In the lab, LuAl2 (Fd-3m) shows a density of 6.552 g/cm³ (X-ray density) and a = 7.742 Å (powder XRD). At the PBEsol level, C15 LuAl2 shows a ρ_calc of 6.717 g cm⁻³, a mean distance to the closest neighbouring atom of 2.871 Å, a unit cell dimension a of 7.679 Å and an average distance from the Al site to its 6 nearest neighbors of 2.715 Å. According to HSE06, NaLiSe (#62) has a net spin moment of 0.00 μB per atom. In experiments on LiMgN (alloy, Fm-3m), the band gap is 3.3 eV. At the GW (G₀W₀@PBEsol) level, LiMgN (F-43m) shows a calculated minimum vertical band gap of 3.751 eV. At the PBE level, InGaP2 (P3m1) shows a volume of 23.7 A^3/atom. At the r2SCAN level, RbK2P (#225) (temperature: 600, doping: 21) shows a best-axis power factor S²σ at optimal electron doping at 600 K for a relaxation time of 10 fs of 5.0 μW/(cm K²), an inertial (conductivity) effective mass at 10²¹ holes/cm³ and 600 K of 2.49 m₀, a Fermi surface complexity factor at a hole concentration of 10²¹ cm⁻³ and 600 K of 4.8 and a (S²σ)_max for hole doping along the highest-PF axis (CRTA, τ = 10 fs, T = 600 K) of 68.6 μW/(cm K²). At the r2SCAN+rVV10 level, LuZrTe (#129) shows a volume of 23.7 A^3/atom. At the r2SCAN level, Ba2IrCd (#194) shows a ρ_calc of 5.92 g cm⁻³, an atomization energy per atom of 3.28 eV atom⁻¹ and an electronic density of states at the Fermi level N(E_F) of 1.009 per eV per atom. At the vdW-DF-cx level, NaBa3S3Br (#160) shows a volume of 33.1 A^3/atom. At the HSE06 level, AgAuF6 (I41/acd) shows a calculated band gap of 1.56 eV. At the PBE level, AgAuSn (#139) shows a lowest ω_opt(Γ) (< 0 if imaginary) of 35.76 1/cm. According to PBE, Hf3Be (#194) (remark: doubtful: it includes the strain energy of another functional's geometry) has an enthalpy of mixing ΔH_mix with respect to pure P63/mmc beryllium and P63/mmc hafnium of 134.8 meV atom⁻¹. According to PBEsol, BaPd2As2 (#69) has a unit cell dimension a of 6.273 Å, a lattice parameter b of 6.295 Å, a unit cell dimension c of 10.44 Å, a ρ_calc of 8.058 g cm⁻³, a mean distance to the closest neighbouring atom of 2.724 Å and an average distance between Ba and its 16 nearest neighbours of 3.425 Å. According to r2SCAN, RaBaPt2P2 (P-3m1) has a formation energy per atom of -1.11 eV atom⁻¹. According to r2SCAN, Th2FeSi3 (#191) has a quasi-static Q_LSPR (−ε_1/ε_2) at 633 nm of 0.00, a R at 633 nm of 55 % and an ω_p,mid/ω_p,max (principal values) of 0.96. At the PBEsol level, K2MgI4 (#139) shows a hole conductivity effective mass (directional harmonic mean) of 1.157 m₀, an isotropic shear modulus μ (Hill approximation) of 5.44 GPa, an isotropic Young's modulus in the Voigt–Reuss–Hill (VRH) scheme of 14.54 GPa, an elastic stiffness c11 of 28.52 GPa and an elastic stiffness c12 of 5.83 GPa. At the r2SCAN level, Sc4Hf6Ni9 (#2) shows a volume of 16.4 A^3/atom. According to r2SCAN, KAlSi (#129) has a calculated band gap of 0.00 eV. At the PBEsol level, NaCl-type lanthanum phosphide shows a Poisson's ratio (Voigt–Reuss–Hill average) of 0.254, a polycrystalline longitudinal sound velocity of 5.115 km s⁻¹, a polycrystalline shear wave velocity of 2.936 km s⁻¹ and a Debye temperature derived from elastic moduli of 324.9 K. According to PBE, YHTe (#187) has a calculated band gap of 1.55 eV. At the QSGW with the vertex level, HgSiO2 (#227) shows a quasiparticle band gap from QSGW including vertex corrections of 2.82 eV and a lowest direct QP bandgap (QSGW incl. vertex correction) of 3.63 eV. At the r2SCAN level, elpasolite Rb2KGaF6 shows a ρ_calc of 3.85 g cm⁻³, a ΔE vs. competing phases of -17 meV atom⁻¹ and an atomization energy per atom of 4.11 eV atom⁻¹. According to r2SCAN, LaRhAl4Si2 (#123) has a net spin moment of 0.00 μB per atom. According to PBE+D3, wurtzite BP (P63mc) (+2% biaxial strain in the (0001) plane) has a lowest ω_opt(Γ) (< 0 if imaginary) of 210.5 1/cm. At the HSE06 level, BaLa2F8 (#12) shows a calculated band gap of 9.13 eV.